{"formula": "olivine Cd2GeO4", "xc": "r2SCANh", "lattice parameter a [angstrom]": 11.156, "lattice parameter b [angstrom]": 6.580, "unit-cell edge length c [angstrom]": 5.204, "experiment": "a = 11.12, b = 6.57, c = 5.19 Å (diffraction, on the paper's own axes)"}
{"formula": "cubic SrZrO3 (110)/tetragonal CuGaSe2 (101) heterostructure", "xc": "r2SCAN+rVV10 with HSE06 band edges", "valence band offset of SrZrO3 with respect to CuGaSe2 [eV]": -2.25, "conduction band offset of SrZrO3 with respect to CuGaSe2 [eV]": 1.23}
{"formula": "MgMnO7P2", "sg": "P-1", "xc": "r2SCAN+U", "24 component of the elastic stiffness tensor in Voigt notation [GPa]": -8.4, "25 component of the elastic stiffness tensor in Voigt notation [GPa]": 7.2, "26 component of the elastic stiffness tensor in Voigt notation [GPa]": 3.5, "34 component of the elastic stiffness tensor in Voigt notation [GPa]": -10.8, "35 component of the elastic stiffness tensor in Voigt notation [GPa]": 3.6, "36 component of the elastic stiffness tensor in Voigt notation [GPa]": -17.4}
{"formula": "baddeleyite-type O2Ti", "sg": "P2_1/c", "xc": "r2SCAN", "mean atoms-in-molecules (AIM) basin volume for Ti [Å^3]": 6.9, "mean atoms-in-molecules (AIM) basin volume for O [Å^3]": 11.1}
{"formula": "Al2InMg8", "sg": "Imm2", "xc": "r2SCAN", "formation energy per atom [eV per atom]": 0.0}
{"formula": "TiAl(101) on BaO-ended BaZrO3(001) (cubic perovskite structure)", "xc": "r2SCAN+rVV10 with HSE06 band edges", "n-type Schottky barrier height [eV]": 1.26}
{"formula": "In2AlF5", "sg": "I4mm", "xc": "r2SCAN+rVV10", "G [GPa]": 2.5, "elastic modulus [GPa]": 7.2, "Poisson's ratio σ": 0.43, "crystal density [g/cm³]": 3.92, "inverse volume compressibility [GPa]": 16.1, "universal anisotropy factor A_U": 0.50}
{"formula": "IrMg2RuSn4", "sg": "Amm2", "case": "99Ru Mössbauer parameters", "xc": "r2SCAN", "chemical isomer shift of Ru relative to ruthenium metal [mm/s]": -0.52, "ruthenium nuclear quadrupole coupling e²Qq [mm/s]": -0.25, "electric field gradient (EFG) V_zz at ruthenium nuclei [×10²¹ V/m²]": -3.27, "asymmetry parameter η of the Ru EFG tensor": 0.95}
{"formula": "CaY2Ag", "sg": "P4mm", "xc": "r2SCAN", "electric field gradient (EFG) V_zz at calcium nuclei [×10²¹ V/m²]": -1.41, "asymmetry parameter η of the Ca EFG tensor": 0.00, "size of the Ca NMR quadrupolar coupling C_Q [MHz]": 1.39, "position of the highest-frequency peak in the calcium NQR spectrum [MHz]": 0.298, "electric field gradient (EFG) V_zz at silver nuclei [×10²¹ V/m²]": -1.71, "asymmetry parameter η of the Ag EFG tensor": 0.00}
{"formula": "mullite-type Bi2Al4O9 (010) with a L10 NbIr (100) overlayer", "xc": "r2SCAN+rVV10", "closest atomic contact across the interface [angstrom]": 2.03, "interface dipole Δ [eV]": 0.80}
{"formula": "A15 PtV3", "sg": "Pm-3n", "xc": "r2SCAN", "magnetic moment [μ_B/atom]": 0.0}
{"formula": "CsRbCaH4", "sg": "I4mm", "case": "+4.5% shear strain between [100] and [001]", "xc": "r2SCAN+D4", "strain energy per atom [meV per atom]": 1.076, "stress in shear [GPa]": 0.348}
{"formula": "GeTiO3", "sg": "P4mm", "xc": "OFR2", "harmonic mean of the directional hole effective masses [m0]": 0.619}
{"formula": "K2Cd2O3", "sg": "P21/c", "xc": "r2SCAN", "G [GPa]": 17.9, "elastic modulus [GPa]": 48.4, "Poisson's ratio σ": 0.35, "crystal density [g/cm³]": 4.58, "inverse volume compressibility [GPa]": 53.9, "universal anisotropy factor A_U": 0.63}
{"formula": "B2CaO6Zr", "sg": "R-3", "xc": "r2SCAN", "15 component of the elastic stiffness tensor in Voigt notation [GPa]": -8.8}
{"formula": "InS3Sc", "sg": "Cmc2_1", "case": "nitrogen incorporated on the sulfur sublattice, 4a position (0, 0.39, 0.68), optimal growth conditions for forming this defect", "xc": "r2SCAN+rVV10 with HSE06 band edges", "remark": "further charges may be stable", "formation energy in the +1 charge state with the Fermi level at the valence band maximum [eV]": 3.04, "formation energy in the 0 charge state with the Fermi level at the valence band maximum [eV]": 2.62, "formation energy in the -1 charge state with the Fermi level at the valence band maximum [eV]": 2.92}
{"formula": "Nb4Si3W", "sg": "I4/mcm", "xc": "r2SCAN", "bare plasma frequency ω_pl [eV]": 2.98, "r.m.s. Fermi speed [×10⁵ m/s]": 2.89, "product of resistivity and mean free path [×10⁻¹⁶ Ω m²]": 17.8, "lowest plasma frequency ω_p [eV]": 2.74, "maximum plasma energy ħω_p [eV]": 3.40, "product of resistivity and electron mean free path along the most favourable axis [×10⁻¹⁶ Ω m²]": 13.6}
{"formula": "CaNiAs", "sg": "P63/mmc", "xc": "r2SCAN", "μ_Ni [μ_B]": 0.17}
{"formula": "C3Ge4Si5", "sg": "P3m1", "case": "(0001) biaxial strain, ε = -0.8%", "xc": "r2SCAN", "N(E) within ~0.4 eV of E_F [states/eV per atom]": 0.111, "strain energy per atom [meV per atom]": 1.354, "average in-plane normal stress (+ tensile, − compressive) [GPa]": -1.652}
{"formula": "TbIrSi3", "sg": "I4mm", "case": "holes", "xc": "r2SCAN + SOC", "remark": "The undoped crystal's own electrons and holes change the coefficient by 10 μV/K or more up to 10²¹ per cm³ at 300 K, up to 10²¹ at 600 K and up to 10²¹ at 900 K, and the second set's often at heavier doping and lower temperature too. Those values hang on the overlap, and on giving electrons and holes the same relaxation time. In the DFT code and without spin-orbit coupling, HSE06 gives these bands no gap", "Seebeck coefficient at 900 K and a carrier concentration of 1e+18 cm⁻³ [μV K⁻¹]": 5, "Seebeck coefficient at 900 K and a carrier concentration of 1e+19 cm⁻³ [μV K⁻¹]": 5, "Seebeck coefficient at 900 K and a carrier concentration of 1e+20 cm⁻³ [μV K⁻¹]": 5, "Seebeck coefficient at 900 K and a carrier concentration of 1e+21 cm⁻³ [μV K⁻¹]": 6}
{"formula": "BCs7O12Pb7", "sg": "R3", "xc": "r2SCAN", "G [GPa]": 8, "elastic modulus [GPa]": 22}
{"formula": "BY", "sg": "Cmcm", "xc": "r2SCAN+rVV10", "G [GPa]": 51.5, "elastic modulus [GPa]": 125, "Poisson's ratio σ": 0.21, "crystal density [g/cm³]": 4.53, "inverse volume compressibility [GPa]": 69.2, "universal anisotropy factor A_U": 1.3}
{"formula": "AlBaCaPt", "sg": "R3m", "case": "potassium incorporated on the barium sublattice, sublattice concentration 1/7", "xc": "r2SCAN", "N(E) within ~0.4 eV of E_F [states/eV per atom]": 0.816}
{"formula": "NbCoB3", "sg": "Cmcm", "xc": "r2SCAN", "G [GPa]": 210, "elastic modulus [GPa]": 512, "Poisson's ratio σ": 0.22, "crystal density [g/cm³]": 7.07, "inverse volume compressibility [GPa]": 301, "universal anisotropy factor A_U": 0.05}